Calculated properties

We ran r²SCAN on monoclinic Mg2PdZn2 in #15 and found that its volume-normalised absorption cross-section of a small spherical particle in water over 400–700 nm is 17 μm²/μm³ and its volume-normalised absorption cross-section of a small spherical particle in water over 700–1350 nm is 2.6 μm²/μm³.
We ran HSE06 on BaMnF4 in Cmc21 (remark: not the ground state) and found that its highest spin moment of any atom is 4.428 Bohr magnetons. Measurements on it find an ordered moment of 4.8 μB (for Mn, neutron diffraction).